Calculated properties

According to optPBE-vdW, AlAs₃N₄ in R3m has a computed band gap of 0.26 eV.
According to HSE06, ordered Mn₈Sn₀.₅Ge₀.₅ in C2/m (under uniaxial strain of +3.6% in the [010] direction) has a computed band gap of 0.00 eV.
According to r²SCAN+D3(BJ), CuAu-ordered CuInS₂ in P4̄m2 has a computed band gap of 0.37 eV. When CuInS2 (I-42d) is measured, the band gap is 1.5 eV (optical absorption and thermoreflectance).
At the r²SCAN level, a (010) slab of As₂CrMo in Pmc2₁ (18.7 Å thick film) shows a computed band gap of 0.00 eV.
According to r²SCAN, Mg₂PPd₅ in Pbam has a computed band gap of 0.00 eV.
At the HSE06 level, Fr₃H₇Os in Fmm2 shows a computed band gap of 2.96 eV.
According to HSE06, half-Heusler CoSnV has a computed band gap of 1.32 eV.
According to HSE06, AsCaMn₂N in Cmcm has a computed band gap of 1.47 eV.